When K3S4Ta in Pnma is calculated with r2SCAN+rVV10, the phonon contribution to the entropy (T = 50 K) is 47.2 J/(mol K), the phonon contribution to the entropy (T = 100 K) is 120.8 J/(mol K), the phonon contribution to the entropy (T = 200 K) is 228.0 J/(mol K), the phonon contribution to the entropy (T = 298 K) is 299.2 J/(mol K), the phonon contribution to the entropy (T = 600 K) is 432.8 J/(mol K) and the phonon contribution to the entropy (T = 1000 K) is 533.6 J/(mol K).
We ran PBEsol+DMFT on NiPtSi4 in P4/mmm and found that its electronic heat capacity coefficient is 4.506 mJ/(mol K²).
When MoPtW2 in P4/mmm is calculated with PBEsol, the lowest q = 0 optical phonon frequency ν_opt (minus sign if imaginary) is 127.2 cm⁻¹, the isotropically averaged linear thermal expansion coefficient (TEC) at room temperature is 6.556 ppm/K, the average Grüneisen parameter at room temperature is 2.322, the Cp (300 K) is 99.12 J/(mol K) and the S at 298.15 K is 147.36 J/(mol K).
When Cd4Mg3Zr in P4/mmm is calculated with r²SCAN, the energy above hull (E_hull) is 4 meV per atom, the atomization energy per atom is 2.01 eV/atom, the electronic DOS g(E_F) is 0.35 per eV per atom, the bare linear specific-heat coefficient γ_b is 6.64 mJ/(mol K²) and the crystal density is 6.11 g/cc.
We ran PBEsol+DMFT on Ag6HfMg3Ti2 in Cmmm and found that its electronic heat capacity coefficient is 38.71 mJ/(mol K²).
We ran PBEsol+DMFT at 600 K with a fixed double counting on Co2NiCu5 in R-3m (double counting: fixed, bands: pbesol, kelvin: 600) and found that its electronic heat capacity coefficient by DMFT is 80.0 mJ/(mol K²).
When Co4Ga2NiRu in R-3m is calculated with PBEsol+DMFT, the electronic heat capacity coefficient is 119.12 mJ/(mol K²).
We ran r²SCAN on OsSSb in P2_1/c and found that its lowest q = 0 optical phonon frequency ν_opt (minus sign if imaginary) is 109.4 cm⁻¹, its isotropically averaged linear thermal expansion coefficient (TEC) at room temperature is 5.856 ppm/K, its average Grüneisen parameter at room temperature is 1.427, its Cp (300 K) is 67.53 J/(mol K) and its S at 298.15 K is 80.46 J/(mol K).
We ran r2SCAN+rVV10 on defect chalcopyrite CdIn2Te4 and found that its heat capacity at constant volume (50 K) is 91.0 J/(mol K), its heat capacity at constant volume (100 K) is 140.7 J/(mol K), its heat capacity at constant volume (200 K) is 164.5 J/(mol K), its heat capacity at constant volume (298 K) is 170.1 J/(mol K), its heat capacity at constant volume (600 K) is 173.6 J/(mol K) and its heat capacity at constant volume (1000 K) is 174.3 J/(mol K).
When AsMnNi14 in P4/mmm is calculated with r²SCAN, the energy above hull (E_hull) is 41 meV per atom, the atomization energy per atom is 4.51 eV/atom, the electronic DOS g(E_F) is 1.20 per eV per atom, the bare linear specific-heat coefficient γ_b is 45.1 mJ/(mol K²) and the crystal density is 9.09 g/cc.
When Al2Ti in I4_1/amd is calculated with r²SCAN, the heat capacity at constant volume (50 K) is 5.1 J/(mol K), the heat capacity at constant volume (100 K) is 27.0 J/(mol K), the heat capacity at constant volume (200 K) is 55.5 J/(mol K), the heat capacity at constant volume (298 K) is 65.1 J/(mol K), the heat capacity at constant volume (600 K) is 72.3 J/(mol K) and the heat capacity at constant volume (1000 K) is 73.8 J/(mol K).
We ran r²SCAN on AuFeZr3 in Fmmm and found that its energy above hull (E_hull) is 162 meV per atom, its atomization energy per atom is 5.22 eV/atom, its electronic DOS g(E_F) is 0.89 per eV per atom, its bare linear specific-heat coefficient γ_b is 10.50 mJ/(mol K²), its crystal density is 8.83 g/cc and its DFT+SOC formation energy is -0.199 eV/atom.
When NTi in Pm-3m is calculated with PBEsol, the lowest q = 0 optical phonon frequency ν_opt (minus sign if imaginary) is 194.4 cm⁻¹, the isotropically averaged linear thermal expansion coefficient (TEC) at room temperature is 7.809 ppm/K, the average Grüneisen parameter at room temperature is 1.719, the Cp (300 K) is 41.98 J/(mol K) and the S at 298.15 K is 39.00 J/(mol K). When NTi (Fm-3m) is measured, the linear thermal expansion coefficient is 9.3 10⁻⁶/K (293 to 1273 K), the heat capacity is 37.1 J/(mol K) (298 K) and the standard entropy is 7.24 cal/(mol K) (298 K, nonstoichiometric compound).
We ran r²SCAN on NbVNi in Amm2 and found that its energy above hull (E_hull) is 13 meV per atom, its atomization energy per atom is 5.43 eV/atom, its electronic DOS g(E_F) is 0.89 per eV per atom, its bare linear specific-heat coefficient γ_b is 6.30 mJ/(mol K²) and its crystal density is 8.10 g/cc.
When Mn3Rh in Immm is calculated with r²SCAN, the energy above hull (E_hull) is 17 meV per atom, the atomization energy per atom is 4.10 eV/atom, the electronic DOS g(E_F) is 0.54 per eV per atom, the bare linear specific-heat coefficient γ_b is 5.12 mJ/(mol K²) and the crystal density is 7.92 g/cc.
When Au2Cu2Zn7 in C2/m is calculated with r²SCAN, the energy above hull (E_hull) is 13 meV per atom, the atomization energy per atom is 2.42 eV/atom, the electronic DOS g(E_F) is 0.20 per eV per atom, the bare linear specific-heat coefficient γ_b is 5.2 mJ/(mol K²), the crystal density is 10.22 g/cc and the DFT+SOC formation energy is -0.159 eV/atom.
We ran r²SCAN on MgMnB4 in Pbam and found that its energy above hull (E_hull) is 0.0 meV per atom, its atomization energy per atom is 5.25 eV/atom, its electronic DOS g(E_F) is 0.11 per eV per atom, its bare linear specific-heat coefficient γ_b is 1.50 mJ/(mol K²) and its crystal density is 3.90 g/cc.
We ran r²SCAN on N5OTi6 in C2/m and found that its energy above hull (E_hull) is 3 meV per atom, its atomization energy per atom is 6.66 eV/atom, its electronic DOS g(E_F) is 0.49 per eV per atom, its bare linear specific-heat coefficient γ_b is 13.9 mJ/(mol K²) and its crystal density is 5.41 g/cc.
When SiCoGe in Pnma (-2% uniaxial strain along [010]) is calculated with PBEsol+DMFT, the electronic heat capacity coefficient is 4.569 mJ/(mol K²).
When C5Ca2Ni3Sr2 in C2/m is calculated with r²SCAN, the energy above hull (E_hull) is 32 meV per atom, the atomization energy per atom is 5.19 eV/atom, the electronic DOS g(E_F) is 0.19 per eV per atom, the bare linear specific-heat coefficient γ_b is 5.3 mJ/(mol K²) and the crystal density is 4.13 g/cc.
When Hf2PtRh5 in Pbam is calculated with r²SCAN, the energy above hull (E_hull) is 0.0 meV per atom, the atomization energy per atom is 6.57 eV/atom, the electronic DOS g(E_F) is 0.60 per eV per atom, the bare linear specific-heat coefficient γ_b is 11.28 mJ/(mol K²), the crystal density is 14.61 g/cc and the DFT+SOC formation energy is -0.868 eV/atom.
We ran r2SCAN+rVV10, harmonic, at constant volume on Ga2Se5 in P21212 and found that its harmonic heat capacity C_V at 298 K (r2SCAN) is 165.2 J/(mol K).
When BaO6Sc4 in Cmcm is calculated with r²SCAN, the energy above hull (E_hull) is 139 meV per atom, the atomization energy per atom is 6.57 eV/atom, the electronic DOS g(E_F) is 0.40 per eV per atom, the bare linear specific-heat coefficient γ_b is 10.4 mJ/(mol K²) and the crystal density is 4.95 g/cc.
We ran r²SCAN on MgPRu in Pnma and found that its energy above hull (E_hull) is 0.0 meV per atom, its atomization energy per atom is 4.49 eV/atom, its electronic DOS g(E_F) is 0.40 per eV per atom, its bare linear specific-heat coefficient γ_b is 2.85 mJ/(mol K²) and its crystal density is 5.93 g/cc.